CaSe [R-3m] by r2SCAN => mean atomic volume 26.4 Å^3/atom
Nb<sub>6</sub>CaCs<sub>2</sub>Cl<sub>18</sub> [R-3] by r²SCAN+rVV10 => mean atomic volume 24.3 Å^3/atom
BiCuPd<sub>2</sub> [Fm-3m] by r2SCAN => mean atomic volume 16.9 Å^3/atom
Ag<sub>5</sub>Ir<sub>2</sub> [C2/m] by PBEsol => mean atomic volume 16.0 Å^3/atom
MgCdSeTe [R3m] by HSE06 => mean atomic volume 30.9 Å^3/atom
Bi<sub>4</sub>CeLaLi<sub>6</sub> [C2/m] by PBEsol => mean atomic volume 23.3 Å^3/atom
Zn<sub>3</sub>O<sub>2</sub> [P4<sub>2</sub>/mcm] by r2SCAN => mean atomic volume 20.4 Å^3/atom
C<sub>10</sub>H<sub>8</sub>Cl<sub>2</sub>F<sub>2</sub>N<sub>2</sub>Pt [P-1], P = 0.5 GPa by r²SCAN+D3(BJ)-ATM+SOC => mean atomic volume 11.3 Å^3/atom; vs measured: C10H8Cl2F2N2Pt (P-1) at ambient pressure: volume 11.95 Å³/atom (150 K, diffraction)
Al<sub>2</sub>Ga<sub>4</sub>As<sub>3</sub>Sb<sub>3</sub> [P3m1], +3% isotropic strain within the (0001) plane by MACE-MPA-0 (machine-learned potential) => mean atomic volume 27.8 Å^3/atom
B2NAs [P-4m2] by PET-MAD-S 1.6 (machine-learned potential) => mean atomic volume 9.6 Å^3/atom
Nb<sub>2</sub>TeSe<sub>5</sub> [Pm] by rev-vdW-DF2 => mean atomic volume 22.3 Å^3/atom
Au2MgZn [P4/mmm] by HSE06 => mean atomic volume 16.7 Å^3/atom